Computed values

Q: What does r2SCAN+U+rVV10 give for tetragonal Cu(BF$_4$)F (space group P4/n)?
A: The largest atomic moment is 0.81 μB, the magnetisation is 0.00 T and the lead of parallel spins over the best other order is -48 meV per magnetic atom.

Q: What does hybrid DFT (HSE06) give for monoclinic BaB$_2$C$_8$ (space group Cm)?
A: The net magnetic moment is 0.00 μB/atom.

Task: estimate the DFT (r2SCAN) result for tetragonal Mg$_2$NiAu$_4$ (space group I4/mmm).
Answer: absorption of a small sphere in water (400 to 700 nm) 16 μm²/μm³ and absorption of a small sphere in water (700 to 1350 nm) 3.9 μm²/μm³

Task: estimate the hybrid DFT (HSE06) result for rhombohedral MgZnAsI (space group R$\bar{3}$m).
Answer: computed band gap 1.56 eV

Q: What does HSE06+D3 give for RhB (space group F-43m)?
A: The formation energy is -0.03 eV/atom.

Q: What does DFT (r2SCAN) give for orthorhombic La$_3$Rh$_2$Au$_2$Ge$_4$ (space group Immm)?
A: The mean interband ε2 from 800 to 2500 nm is 23.

Task: estimate the r2SCAN+U result for monoclinic Tl$_2$W$_3$MoO$_{12}$ (space group C2/m).
Answer: net magnetic moment 0.11 μB/atom

Task: estimate the r2SCAN+rVV10 with HSE06 band edges result for Na-site Nd in orthorhombic KNaTe (space group Pnma) (at the defect's most favorable μ limit) (remark: further charges may be stable).
Answer: formation energy with Fermi level in mid gap 0.14 eV

Q: What does DFT (r2SCAN) give for orthorhombic RbPtOsO$_6$ (space group Imma)?
A: The states at the Fermi level is 0.37 per eV per atom.

Q: What does DFT (r2SCAN) give for monoclinic CuMo$_2$SbO$_8$ (space group C2/c)?
A: The rms displacement along one axis at 298 K (Cu) is 0.104 Å, the rms displacement along one axis at 298 K (Mo) is 0.069 Å, the rms displacement along one axis at 298 K (Sb) is 0.083 Å and the rms displacement along one axis at 298 K (O) is 0.093 Å.

Q: What does DFT (r2SCAN) give for monoclinic BaLa$_2$IrO$_6$(O$_2$) (space group P2/m) (300 K)?
A: The cubic forces at classical thermal displacements percent of harmonic is 16, the four phonon percent of heat carrying phonons scattering is 10 and the tunnelling percent of conductivity is 8.

Task: estimate the r2SCAN+rVV10 with HSE06 band edges result for Cmcm ZrSi2(001) on F-43m SiC(110) (remark: this method failed a lab check: a barrier's change between two metals on one substrate).
Answer: electron barrier 0.52 eV and hole barrier 1.71 eV

Task: estimate the DFT (r2SCAN) result for tetragonal Ni$_2$Pt$_3$Au (space group P4/mmm).
Answer: elastic constant (C11) 345 GPa, elastic constant (C12) 148 GPa, elastic constant (C13) 186 GPa, elastic constant (C33) 256 GPa, elastic constant (C44) 73.1 GPa and elastic constant (C66) 60.0 GPa

Q: What does HSE06 + spin-orbit coupling give for negative charge carriers (e⁻) in orthorhombic BiGa$_2$OF$_7$ (space group Imm2)?
A: The Seebeck coefficient at 600 K (doping 1e+18 per cm³) is -753 μV/K, the Seebeck coefficient at 600 K (doping 1e+19 per cm³) is -555 μV/K, the Seebeck coefficient at 600 K (doping 1e+20 per cm³) is -357 μV/K and the Seebeck coefficient at 600 K (doping 1e+21 per cm³) is -166 μV/K.

Task: estimate the DFT (r2SCAN) result for Ta3In (space group P4/mmm) (+1.6% uniaxial strain along [001]).
Answer: mean transverse strain -0.482 %

Task: estimate the DFT (PBEsol) result for ZnHfN2 (space group I41/amd).
Answer: bulk modulus 195 GPa

Q: What does r2SCAN+rVV10 give for Fm-3m Ag(111) on I-42m Cu2ZnGeS4(103) (remark: this method failed a lab check: work of separation)?
A: The work of separation is 1.02 J/m².

Task: estimate the r2SCAN+U result for monoclinic Li$_3$MnAl$_3$O$_7$ (space group Cm).
Answer: net magnetic moment 0.00 μB/atom

Task: estimate the DFT (r2SCAN) result for MgZrIr2 (space group P4/mmm).
Answer: wavelength (dip in reflectance) 400 nm and reflectance (dip in reflectance) 44 %

Q: What does DFT (r2SCAN) give for ScTaO4 (space group Pnc2)?
A: The strongest Raman line is 287 cm-1, the strongest Raman line percent of area is 12, the strongest Raman line efficiency is 120 ×10⁻⁹ per cm per sr, the total Raman efficiency is 1000 ×10⁻⁹ per cm per sr and the mean electronic permittivity is 4.73.

Task: estimate the r2SCAN+rVV10 with HSE06 band edges result for a Te-on-Si antisite in monoclinic Cu$_2$SiTe$_3$ (space group Cc) (at the defect's most favorable μ limit) (remark: further charges may be stable).
Answer: formation energy with Fermi level in mid gap 1.59 eV

When MnRhP (P-62m) is measured, the bulk modulus is 213.5 GPa (high-pressure X-ray diffraction).
Q: What does DFT (r2SCAN) give for hexagonal MnRhP (space group P$\bar{6}$2m)?
A: The highest mode slope is 3.9 cm-1/GPa, the highest mode Gruneisen parameter is 1.75, the least Gruneisen parameter of modes from 50 cm-1 is 1.1 and the bulk modulus is 169 GPa.

Q: What does DFT (r2SCAN) give for monoclinic Ca$_2$LaNi$_4$Ga$_2$ (space group C2/m)?
A: The formation energy is -0.41 eV/atom.

Task: estimate the r2SCAN with HSE06 band edges result for Hg-site La in monoclinic Cu$_2$HgGeSeS$_3$ (space group Cm) (at the defect's most favorable μ limit).
Answer: formation energy with Fermi level at valence band top (charge +1) 0.89 eV and formation energy with Fermi level at valence band top (charge 0) 1.82 eV

Experimentally, Ba2Nd2Co4O11 (Pmmm) has a volume of 12.16 Å³/atom (diffraction).
Q: What does DFT (r2SCAN) give for orthorhombic Ba$_2$Nd$_2$Co$_4$O$_{11}$ (space group Pmmm)?
A: The volume is 12.4 Å³/atom.

Task: estimate the r2SCAN+rVV10 shifted to the HSE06 gap result for triclinic TlZnBr$_3$ (space group P1).
Answer: onset of direct absorption at 1 per μm 4.55 eV, computed onset above band gap 0.08 eV, onset of direct absorption at 10 per μm 4.86 eV, direct absorption at 589 nm 0.00 per μm and efficiency of an ideal solar cell 0.5 μm thick by direct absorption 0.0 %

Q: What does DFT (r2SCAN) give for arsenopyrite-type FeAsSe (remark: without LO-TO splitting)?
A: The highest zone-center phonon frequency is 346 cm-1.

Task: estimate the DFT (r2SCAN) result for barite-type barium tetrafluoroberyllate.
Answer: elastic constant (C44) 5.0 GPa, elastic constant (C55) 30.6 GPa and elastic constant (C66) 23.0 GPa

Task: estimate the hybrid DFT (HSE06) result for orthorhombic Ba$_2$Sr$_2$Se$_3$Te (space group Pmmm) (biaxial ε$_∥$ = +2%, (001) plane).
Answer: computed smallest direct gap 2.711 eV, energy relative to the unstrained cell 6.373 meV/atom and mean in-plane stress, positive in tension 1.412 GPa

Task: estimate the hybrid DFT (HSE06) result for CaC2N2S2 (space group C2/c).
Answer: computed band gap 4.64 eV

Q: What does MACE-MPA-0 (machine-learned potential) give for cubic LaIr$_2$ (space group Fd$\bar{3}$m)?
A: The formation energy is -0.72 eV/atom.

Task: estimate the hybrid DFT (HSE06) result for electrons trapped by the film itself in a-Hf$_{18.18}$La$_{18.18}$O$_{63.64}$ (remark: this method missed its lab check; a learned potential made the glass; only 3 of 6 sites gave a value; often inside a band).
Answer: standard deviation over sites of the vertical level above valence band (charge -1 to -2) 0.15 eV